* anosovite-type Ta3N5, (110) facet: r2SCAN surface ionization energy 5.7 eV [expt.: Ta3N5 (orthorhombic, Cmcm): surface ionisation energy = 6.2 eV (nanostructure, UPS)]
* spinel CdLu2S4, (110) facet, terminated by a half layer of Lu, with S beneath, from the bulk band edges: r2SCAN surface ionization energy 5.5 eV
* Ba4Ga4SnSe12 [P-421c], (110) surface, ending in Se over Ga, Se and Se, from the bulk band edges: r2SCAN+rVV10 surface ionization energy 5.7 eV
* Gd3BO3S3 [P-1], (011) facet, S-terminated, with O beneath, from the bulk band edges: r2SCAN surface ionization energy 5.7 eV
* Li2KBO3 [Pnma], (011) facet, K-terminated, with Li and O beneath, from the bulk band edges: r2SCAN surface ionization energy 2.8 eV
* Cd3Mg2S4Se [Imm2], (010) facet, 8.2 Å film: HSE03 surface ionization energy 6.3 eV
* YLuO4, slab model of the (010) surface, about 7 Å thick (on the ordered crystal's own axes), with Sc for the outermost Lu: HSE12 ionization potential 5.7 eV
* tetragonal Na3SbS4 [P-421c], (001) surface, 10.8 Å film: r2SCAN surface ionization energy 6.5 eV
* AlAuTe2 [I-42d], (110) facet: r2SCAN+rVV10 surface ionization energy 5.3 eV
* La2HfSe5 [Pnma], (100) surface, ending in HfSe over 2 Se, from the bulk band edges: HSE06 surface ionization energy 5.8 eV
* TeAsCl, freestanding sheet: HSE06 (remark: doubtful) ionization potential 5.8 eV
* SrBON [P21/c], (001) facet, O-terminated, with O and Sr2B2N beneath, from the bulk band edges: HSE06 surface ionization energy 5.7 eV
* Li2ZnSiO4 [Pmn21], (010) surface: r2SCAN surface ionization energy 6.2 eV
* NbTa2O7F [Cmmm], (110) facet, terminated by a half layer of F, with O beneath, from the bulk band edges: HSE06 surface ionization energy 8.6 eV
* rhombohedral AlF3, (0001) facet, terminated by a half layer of F, with Al beneath, from the bulk band edges: HSE06 surface ionization energy 14.4 eV
* Cd3ZnS4 [P-43m], (110) surface, ending in CdZnS2 over S, from the bulk band edges: HSE06 surface ionization energy 6.7 eV
* ZnSc2Se4 [Pnma], (101) surface: r2SCAN surface ionization energy 5.6 eV
* IrCaSr3O6 [R-3c], (02-21) facet, terminated by O (out of SrCaO2), with O, Sr, Ir, Sr and O beneath, from the bulk band edges: HSE06 surface ionization energy 4.8 eV
* BeLa2O4 [Pnma], (210) facet: r2SCAN surface ionization energy 5.0 eV
* MnMoTeO6 [P21212], (001) surface, ending in 2 O over Mo, from the bulk band edges: r2SCAN+U+rVV10 surface ionization energy 7.3 eV
* In2SiF6 [Fmmm], (001) facet, In-terminated, with 2 F beneath, from the bulk band edges: HSE06 surface ionization energy 5.5 eV
* In3RbS5 [P2/m], (001) facet, terminated by a half layer of Rb, with S beneath, from the bulk band edges: HSE06 surface ionization energy 5.7 eV
* IrBaSbO6 [P312], (0001) facet, terminated by a half layer of Ba, with 3 O beneath, from the bulk band edges: HSE06 surface ionization energy 3.8 eV
* W2YLiO8 [P2/c], (100) facet, terminated by a half layer of Li, with O beneath, from the bulk band edges: HSE06 surface ionization energy 8.3 eV